DFT results

At the rVV10 level, C14H12O8S4 [P-1] (at 1.5 GPa) shows a volume of 10.1 Å³/atom. In experiments on C14H12O8S4 (P-1) at ambient pressure, the volume is 11.43 Å³/atom (100 K, diffraction). According to r2SCAN+SOC, p-type transport in dilead silicate [P$\bar{1}$] has a highest power factor over relaxation time (300 K) of 6.5 ×10¹⁰ W/(m K² s), a highest power factor over relaxation time (600 K) of 11 ×10¹⁰ W/(m K² s) and a highest power factor over relaxation time (900 K) of 12 ×10¹⁰ W/(m K² s). According to r2SCAN+rVV10, melt-quenched amorphous Si–B–O–N (21.5 at.% Si, 16.9 at.% B, 48 at.% O and 13.6 at.% N) (remark: a learned potential made the glass) has a longitudinal speed of sound of 6.12 km/s and a transverse speed of sound of 3.46 km/s. According to DFT (PBEsol), TiPdCu$_{2}$ [Pmmn] has an energy of formation of -0.33 eV/atom.